Calculated properties

Compound & Space group & Case & Method & Remark & Volume [Å³ per atom] & lab value \\
\hline
Cl5 F1 Na6 & C2/m & - & DFT (r2SCAN) & - & 20.4 & - \\
SnGe3Si6 & Imm2 & - & DFT-PBEsol & - & 22.0 & - \\
Ca1 Fe1 P2 Rh1 & F222 & - & MS1 & - & 14.9 & - \\
B2 Pu1 Rh3 & P6/mmm & - & DFT (r2SCAN) & - & 13.2 & - \\
Ag1 Rb3 Se6 U2 & C2/m & - & r2SCAN+rVV10 & - & 30.3 & - \\
Y2Ti4Al3C3 & C2/c & - & DFT (r2SCAN) & - & 15.6 & - \\
2H-SnS2 & P-3m1 & - & r2SCAN+rVV10 & - & 23.1 & - \\
Cu2 In3 Y3 & P$\bar{6}$2m & - & r2SCAN+rVV10 & - & 22.6 & - \\
Ta2MoSn & P4/nmm & - & DFT (r2SCAN) & - & 19.0 & - \\
ScHfNb & P4/nmm & - & DFT (r2SCAN) & - & 21.7 & - \\
Ni1 O6 Se1 Zn2 & C2/c & - & r2SCAN+U & - & 10.5 & - \\
Cl2 Y1 & R3m & - & r2SCAN+rVV10 & - & 25.4 & - \\
Ag2 Ga1 In1 S4 & I$\bar{4}$ & - & r2SCANh & - & 23.0 & - \\
Al1 Ir1 Rh1 Sc1 & F$\bar{4}$3m & - & DFT (r2SCAN) & - & 14.8 & - \\
Ge1 P2 Sr5 & Pna2$_{1}$ & - & DFT (r2SCAN) & - & 31.7 & - \\
Al2 Mg1 O4 & R3m & - & DFT (r2SCAN) & - & 9.4 & Al2 Mg1 O4 (Fd-3m): volume = 9.87 Å³/atom (diffraction) \\
Ga2 K2 S3 Te1 & P3m1 & at 1 GPa & r2SCAN+D3(BJ) & - & 28.6 & - \\
Sr$_{0.9}$Ca$_{0.1}$WO$_{4}$ & I4$_{1}$/a & randomly substituted solid solution & DFT (r2SCAN) & - & 14.5 & - \\
Al5 As1 Bi2 Se3 & Pmm2 & - & hybrid DFT (HSE06) & - & 28.2 & - \\
Ba1 Ca1 Cu1 Sr2 & P4/mmm & - & DFT (r2SCAN) & - & 47.1 & - \\
Ga2 Ir2 La3 & Pbcm & - & DFT (r2SCAN) & - & 23.6 & - \\
α-MoSi$_{2}$ & - & - & revTPSS & - & 13.2 & volume = 13.42 Å³/atom (diffraction) \\
Be2 Mg1 P2 & P$\bar{3}$m1 & - & DFT (r2SCAN) & - & 14.3 & - \\
Cr2 Ga1 Mn3 & P$\bar{3}$m1 & - & DFT (r2SCAN) & - & 14.3 & - \\
Ca2 O9 V3 & Cc & - & r2SCAN+U & - & 12.4 & - \\
Sc2PdCu & P4/mmm & - & vdW-DF-cx & - & 17.1 & - \\
As1 Ba1 Mn2 Sb1 & I4mm & - & hybrid DFT (HSE06) & not the ground state; doubtful: it relaxed to a cell whose proportions differ from the given one's by over 8% & 27.3 & - \\
Co2 Fe3 & I4/mmm & - & DFT (r2SCAN) & - & 11.5 & - \\
Al4 Ba1 O7 & C2/c & +3.6% strain applied along the [001] axis & rigid-ion Morse (force field) & - & 13.4 & - \\
Cd1 Cs1 Se3 Tb1 & Cmcm & - & hybrid DFT (HSE06) & - & 32.5 & volume = 31.23 Å³/atom (153 K, diffraction) \\
Cd2 S3 Te2 Zn3 & Cm & - & DFT (r2SCAN) & - & 25.0 & - \\
Na2Te & Fm-3m & - & DFT (r2SCAN) & - & 32.1 & volume = 32.42 Å³/atom (diffraction) \\